{"formula": "tetragonal BaSrInTaO6", "sg": "I-4", "xc": "r²SCAN", "calculated Eg [eV]": 4.83}
{"formula": "delta′-niobium mononitride", "sg": "P6_3/mmc", "case": "+2.4% biaxial strain in the (0001) plane", "expt.": "unstrained NbN (δ, cubic, Fm-3m): band gap = 0 eV (a metal, no gap)", "xc": "GGA-PBE", "calculated Eg [eV]": 0.00}
{"formula": "rhombohedral LaNiO3", "sg": "R-3c", "expt.": "band gap = 0 eV (a metal, no gap)", "xc": "GGA-PBEsol", "calculated Eg [eV]": 0.00}
{"formula": "orthorhombic Sc2AlN3", "sg": "Immm", "xc": "mBJ", "calculated Eg [eV]": 1.48}
{"formula": "monoclinic Na3Mg2NbO6", "sg": "C2/m", "xc": "HSE", "calculated Eg [eV]": 5.34}
{"formula": "rhombohedral Cs2HgS2O6", "sg": "R-3m", "xc": "revPBE", "remark": "doubtful: it relaxed to a cell whose proportions differ from the given one's by over 8%", "calculated Eg [eV]": 1.12}
{"formula": "Hg3Po2Cl2", "sg": "I213", "xc": "DD-r2SCANH with spin-orbit coupling", "calculated Eg [eV]": 1.98}
{"formula": "orthorhombic NiPtCuGa", "sg": "Pmmm", "xc": "r²SCAN", "calculated Eg [eV]": 0.00}
{"formula": "NiSi2", "sg": "Fm-3m", "case": "at 6 GPa", "xc": "DFT-LDA", "calculated Eg [eV]": 0.00}
{"formula": "Ta2MoReS8", "sg": "Cm", "case": "sheet, 1 layer", "xc": "vdW-DF", "calculated Eg [eV]": 0.00}
{"formula": "monoclinic KHTeOF4", "sg": "P2_1", "xc": "r2SCAN+rVV10", "calculated Eg [eV]": 5.79}
{"formula": "tetragonal niobium phosphide", "sg": "I4_1md", "expt.": "band gap = 0 eV (non-centrosymmetric tetragonal, metallic, no gap)", "xc": "HSE", "calculated Eg [eV]": 0.00}